Computed values

When Cu4PtPd15 in P4/mmm is calculated with DFT-r2SCAN, the mean atomic volume is 14.3 Å^3/atom.
We ran DFT-r2SCAN on Fe3Ti2Hf in P4/mmm and found that its mean atomic volume is 13.6 Å^3/atom.
We ran DFT-r2SCAN on NiPd6Ga in Cmmm and found that its mean atomic volume is 14.5 Å^3/atom.
We ran DFT-PBEsol on indium(I) bromide in Cmcm and found that its mean atomic volume is 30.2 Å^3/atom. In experiments on InBr (Cmcm), the volume is 32.67 Å³/atom (diffraction).